Computed values

Formula & Space group & Case & Theory & Remark & Result & measured \\
\hline
La2ZnPdO6 & P21/c & electrons & HSE06 + SOC & - & largest ratio of power factor to scattering time at room temperature 13 ×10¹⁰ W/(m K² s); largest ratio of power factor to scattering time at 600 K 34 ×10¹⁰ W/(m K² s); largest ratio of power factor to scattering time at 900 K 50 ×10¹⁰ W/(m K² s) & - \\
TaNb$_{14}$Sb & P4/mmm & - & r²SCAN & - & small-sphere absorption in water over the 400–700 nm range 13 μm²/μm³; small-sphere absorption in water over the 700–1350 nm range 3.9 μm²/μm³ & - \\
TaSi$_2$ on Si (001), with La segregated at the interface & - & - & r2SCAN with HSE06 band edges & this method failed its lab check & Φ$_{Bn}$ 0.24 eV; Φ$_{Bp}$ 0.88 eV & - \\
BiAsSe3 & P21/m & holes & HSE06 + SOC & - & thermoelectric power at 900 K and a carrier density of 1e+18 cm⁻³ 35 uV/K; thermoelectric power at 900 K and a carrier density of 1e+19 cm⁻³ 425 uV/K; thermoelectric power at 900 K and a carrier density of 1e+20 cm⁻³ 301 uV/K; thermoelectric power at 900 K and a carrier density of 1e+21 cm⁻³ 125 uV/K & - \\
C$_3$H$_8$N$_2$S$_2$ & P2$_1$/c & - & HSE & - & theoretical minimum vertical gap between the valence and conduction bands 3.92 eV; theoretical band gap including spin-orbit coupling 3.84 eV & - \\
Ba$_2$GaTaO$_6$ & Fm$\bar{3}$m & - & HSE & - & theoretical minimum vertical gap between the valence and conduction bands 5.52 eV; theoretical band gap including spin-orbit coupling 5.43 eV; theoretical minimum vertical band gap in the presence of SOC 5.43 eV & - \\
2H-MoS$_2$ & - & point defect As$_{\mathrm{Mo}}$ & r2SCAN+rVV10 with HSE06 band edges & - & 0–0 transition energy for electron capture starting from charge state 0 1.10 eV; d$_{FC}$ (electron capture, initial charge state 0) 0.06 eV; luminescence peak if a centre of charge 0 captures an electron radiatively 1.05 eV; PL FWHM (300 K, electron capture, initial charge 0) 0.13 eV & - \\
FeV2O4 & I41/a & - & r2SCAN+U & - & one-dimensional r.m.s. amplitude of vibration of iron atoms at 298 K 0.085 Å; one-dimensional r.m.s. amplitude of vibration of vanadium atoms at 298 K 0.066 Å; one-dimensional r.m.s. amplitude of vibration of oxygen atoms at 298 K 0.075 Å & - \\
Sr2MnAmO6 & Fm-3m & - & r2SCAN+U & - & distance to the convex hull 64 meV per atom; density 7.07 g cm⁻³; ΔE$_f$ with SOC -2.862 eV atom⁻¹ & - \\
Ti3Rh2Sn3 & P-62m & - & r²SCAN & - & minimum titanium–rhodium bond distance d$_{min}$ 2.75 Å; minimum rhodium–tin bond distance d$_{min}$ 2.78 Å & - \\
C$_{10}$H$_8$MnN$_6$O$_4$S$_2$ & P$\bar{1}$ & - & r2SCAN+rVV10 & - & C$_{45}$ 1.1 GPa; C$_{46}$ 1.3 GPa; C$_{56}$ 0.6 GPa & - \\
BaSrAgSn & F-43m & - & r²SCAN & - & electronic DOS at the Fermi energy 0.69 per eV per atom & - \\
TiSnPtS$_6$ & R3 & - & r²SCAN & doubtful: it includes the strain energy of another functional's geometry & E$_{form}$ -0.8 eV atom⁻¹ & - \\
Ag$_2$MnTeO$_6$ & P$\bar{3}$1c & - & HSE06+D3 & - & volume 12 Å³/atom & - \\
Rb$_2$HgO$_2$ (001) on BaMoO$_4$ (001) & - & - & r2SCAN+rVV10 & - & work of separation per unit area 0.45 J m⁻²; minimum interfacial distance 2.81 Å; potential step due to the interface dipole -2.24 eV & - \\
Y2O3 & - & F migration by the vacancy mechanism, bixbyite, on O's site, paired with a vacancy of O, charge +1 & RPA+ on HSE06's orbitals & this method missed its lab check & migration barrier in all three dimensions 2.16 eV & - \\
ScV$_3$O$_9$ & P2$_1$/m & (101) face & r²SCAN & - & γ$_{surf}$ 0.5 J m⁻² & - \\
CaTiWO$_6$ & P$\bar{3}$1c & holes & HSE06 + SOC & - & thermoelectric power at room temperature and a carrier density of 1e+18 cm⁻³ 736 uV/K; thermoelectric power at room temperature and a carrier density of 1e+19 cm⁻³ 538 uV/K; thermoelectric power at room temperature and a carrier density of 1e+20 cm⁻³ 341 uV/K; thermoelectric power at room temperature and a carrier density of 1e+21 cm⁻³ 153 uV/K & - \\
Rb$_4$CaCe$_3$S$_8$ & R$\bar{3}$m & - & r2SCAN+rVV10 & - & on-site magnetic moment m_Ce 0.71 Bohr magnetons & - \\
Sc$_5$Pt$_3$ & P6$_3$/mcm & - & r²SCAN & - & total magnetic moment per atom 0.0 μ_B/atom & - \\
Mn2Co4GaGe & R-3m & - & r2SCAN + SOC & - & spin magnetisation 1.18 T & - \\
HfS$_3$ & P2$_1$/m & - & r2SCAN+rVV10 shifted to the HSE06 gap & - & theoretical onset energy in excess of the band gap E$_g$ 0.41 eV; energy at which direct absorption first reaches 10 per micrometre 2.80 eV; direct optical absorption coefficient α at λ = 589 nm 0.030 per μm; η$_{max}$ of an ideal 0.5 μm thick solar cell (direct transitions only) 12.6 % & - \\
Ca$_3$Mg$_7$Pt$_4$ & C2/m & - & r²SCAN & - & volume 21 Å³/atom & - \\
FeIr$_8$ & I4/mmm & - & r²SCAN & - & compression modulus 344 GPa & - \\
HfIr$_5$Al$_4$ & P4/mmm & - & SevenNet-0 (machine-learned potential) & - & min. optical phonon freq. at Γ (imag. as negative) 35.16 1/cm & - \\
α-B$_2$O$_3$ & - & - & r2SCAN shifted to the HSE06 gap & - & energy at which direct absorption first reaches 1 per micrometre 8.71 eV; theoretical onset energy in excess of the band gap E$_g$ 0.25 eV; energy at which direct absorption first reaches 10 per micrometre 8.72 eV; direct optical absorption coefficient α at λ = 589 nm 0.00 per μm; η$_{max}$ of an ideal 0.5 μm thick solar cell (direct transitions only) 0.0 % & - \\
chalcostibite CuSbS$_2$ & Pnma & - & r2SCAN+D3 & - & E$_{form}$ -0.3 eV atom⁻¹ & formation enthalpy -126.9 kJ/mol, or -0.3288 eV/atom (powder, 298 K, EMF with a Cu+ solid electrolyte) \\
SnPt$_2$Se$_6$ & P$\bar{3}$1m & - & HSEsol & - & theoretical E$_g$ (direct) 1.352 eV; hole eff. mass (directional harmonic avg.) 0.696 m_0 & - \\
Ba$_2$GdInTe$_5$ & Cmc2$_1$ & - & r2SCAN+D3 & - & theoretical E$_{gap}$ 1.1 eV & - \\
GaSnSbO$_6$ & P$\bar{3}$1c & - & r²SCAN & - & m*$_{DOS}$ (electrons) 0.22 m_0; N$_C$ (300 K) 2.6e+18 cm^-3; energy separation between the two lowest conduction bands 2.90 eV; valence-band hole effective mass 5.7 m_0; hole DOS effective mass 22 m_0; effective DOS N$_v$ (T = 300 K) 2.6e+21 cm^-3 & - \\
La$_3$HfSb$_5$ & P6$_3$/mcm & - & r2SCAN+rVV10 & - & ρλ product along the least favorable axis 79.6 ×10⁻¹⁶ Ω m² & - \\
Ca3(BH4)3(BO3) & Cmc21 & - & r²SCAN & without LO-TO splitting & highest optical phonon frequency at Γ 2495 1/cm & - \\